| Compound | Space group | Method | Volume [Å³ per atom] | expt. |
|---|---|---|---|---|
| Bi2O2Te | I4/mmm | r2SCAN meta-GGA | 20.4 | - |
| tetragonal SrO2 | I4/mmm | r2SCAN+SOC | 13.9 | volume = 13.76 Å³/atom (diffraction) |